Computed values

## ordered As2Se1.5Te1.5 (space group #8), -1% biaxial strain in the (100) plane
r2SCAN+D3(BJ) results
computed band gap: 0.6 eV
experiment: unstrained As2Se1.5Te1.5 (alloy, amorphous): optical gap = 0.94 eV (optical absorption edge)

## TiZnSiO5 (space group #9)
DFT-HSE06 results
computed band gap: 4.8 eV

## MgSnO (magnesium tin oxide) (space group #129)
r2SCAN+rVV10 results
computed band gap: 0.0 eV

## α-mercuric iodide (space group #137)
DFT-HSE06 results
computed band gap: 2.0 eV
experiment: band gap = 2.1 eV (red tetragonal, 300 K)

## Ga2Al2N3As (space group #156)
HISS+SOC results
computed band gap: 0.0 eV

## intermetallic Ni4In5Sn3 (space group #215)
OFR2 results
computed band gap: 0.0 eV

## Sr5Ta4O15 (strontium tantalum oxide) (space group #164)
GW (G₀W₀@r2SCAN) results
computed band gap: 5.2 eV
experiment: band gap = 4.51 eV (powder, optical absorption)

## intermetallic Sr2Cu5Al5 (space group #38)
DFT-r2SCAN results
computed band gap: 0.0 eV

## C3H6AgClN4 (space group #62)
DFT-HSE06 results
computed band gap: 3.7 eV

## intermetallic Ir2Hg5 (space group #12)
HISS results
computed band gap: 0.0 eV

## KNaCoO3 (potassium sodium cobalt oxide) (space group #15)
DFT-HSE06 results
computed band gap: 2.3 eV

## intermetallic Mn5Pt4Au (space group #123), spins ferromagnetic
DFT (LDA) results
computed band gap: 0.0 eV

## Tl3NbSe2S2 (space group Fmm2)
DFT-HSE06 results
computed band gap: 2.3 eV

## YScAs (yttrium scandium arsenide) (space group #129), (100)-oriented surface, 4.1 Å film
DFT-PBEsol results
computed band gap: 0.0 eV

## BaSrCu2Zn2 (space group P-3m1)
WC results
computed band gap: 0.0 eV

## NiCrO4 (space group Cmcm)
r2SCAN+U+rVV10 results
computed band gap: 2.1 eV

## C5H4N2O3S2 (space group #2)
r2SCAN+D3(BJ) results
remark: doubtful: the cell isn't fully relaxed
computed band gap: 2.3 eV

## HgBF4 (space group #12)
DFT-HSE06 results
computed band gap: 4.2 eV

## LiTa3O8 (lithium tantalum oxide) (space group #8)
SCAN+rVV10 results
computed band gap: 3.2 eV

## BaVO3 (barium vanadium oxide) (space group #221)
r2SCAN+U results
computed band gap: 0.0 eV

## CaCI (space group C2/m)
DFT-HSE06 results
computed band gap: 3.2 eV

## Rb2NpF6 (rubidium neptunium fluoride) (space group #162)
DFT-HSE06 results
computed band gap: 4.2 eV

## BaPb5ZrO8 (barium lead zirconium oxide) (space group #71)
DFT-PBEsol results
computed band gap: 0.9 eV

## intermetallic Pd3Hg (space group #139)
DFT-r2SCAN results
computed band gap: 0.0 eV

## intermetallic BaRhSn (space group #129)
DFT-r2SCAN results
computed band gap: 0.0 eV

## Cs2TlVSe4 (cesium thallium vanadium selenide) (space group #121), -2.25% uniaxial strain along [110]
r2SCANh results
computed band gap: 2.5 eV

## intermetallic MoIrPt8 (space group #83)
PBEsol+DMFT results
computed band gap: 0.0 eV

## Zn4FePtScLa (space group #38)
DFT-HSE06 results
computed band gap: 0.0 eV

## Ta3SBr7 (space group #8), -1.5% uniaxial strain along [010]
HSE06+D3(BJ) results
computed band gap: 1.6 eV

## intermetallic Cu3Ag (space group #139)
HISS results
computed band gap: 0.0 eV

## Cs3OsO5 (space group Cmcm)
DFT-HSE06 results
computed band gap: 1.5 eV

## KH (space group Fm-3m)
HSEsol results
computed band gap: 4.3 eV